{"formula": "monoclinic ScMo2O6", "sg": "#4", "xc": "HSE", "calculated band gap [eV]": 0.97}
{"formula": "trigonal MgCd5O6", "sg": "#157", "xc": "GGA-PBEsol", "calculated band gap [eV]": 0.17}
{"formula": "rhombohedral NaSbTe2", "sg": "#166", "xc": "GW (G0W0 from r2SCAN)", "calculated band gap [eV]": 1.28, "measured": "NaSbTe2 (alloy, Fm-3m): band gap = 0.47 eV"}
{"formula": "rhombohedral Ga6N5P", "sg": "#146", "xc": "HSE", "calculated band gap [eV]": 2.33}